Simulation summary

yttrium calcium oxyborate [Cm, No. 8]; HSE06 hybrid DFT; volume: 12.4 Å³ per atom
FrMo3O8 [P-3m1, No. 164]; r2SCAN+U; volume: 20.5 Å³ per atom
Ti2MnCdC [P4/mmm, No. 123]; GAM (remark: doubtful: a missing or small moment may come from starting with too little spin, or none); volume: 13.9 Å³ per atom
La5Ge3 [I4/mcm]; r2SCAN meta-GGA; volume: 29.2 Å³ per atom
Sn5S2Se2Te [R3m, No. 160], under biaxial strain of -0.8% in the (10-10) plane; DFT (PBEsol); volume: 25.9 Å³ per atom
fcc copper, under biaxial strain of +1.5% in the (110) plane; PET-OMat-S (machine-learned potential); volume: 12.0 Å³ per atom; vs experiment: unstrained Cu (Fm-3m): volume 11.81 Å³/atom (diffraction)
hexagonal antiperovskite Ba3NSb; r2SCAN meta-GGA; volume: 33.3 Å³ per atom
Y4GaSe3 [Cmcm, No. 63]; r2SCAN meta-GGA; volume: 23.9 Å³ per atom
YSc4GaN6 [P-3m1, No. 164]; PET-OMAD-S (machine-learned potential); volume: 11.4 Å³ per atom
GdIrAl2 [Cmcm, No. 63]; r2SCAN meta-GGA; volume: 19.3 Å³ per atom
Cu2CdSiS4 [I-42m, No. 121]; r2SCAN+rVV10; volume: 18.8 Å³ per atom; vs experiment: Cu2CdSiS4 (Pmn21): volume 19.24 Å³/atom (diffraction)
MgTiIrGa [F-43m], +1% uniaxial strain along [111]; HSE06 hybrid DFT; volume: 14.9 Å³ per atom
ScPd2 [C2/m, No. 12]; r2SCAN meta-GGA; volume: 16.4 Å³ per atom
TiSi2C3 [P3m1, No. 156], at 15 gigapascals; DFT (PBEsol); volume: 10.4 Å³ per atom
ordered Ba0.5Ca0.5Y2 [P4/mmm, No. 123]; DFT (PBEsol); volume: 35.2 Å³ per atom
CaMgLuWO6 [Cm, No. 8]; MS-B86bl (remark: doubtful: the cell isn't fully relaxed); volume: 12.5 Å³ per atom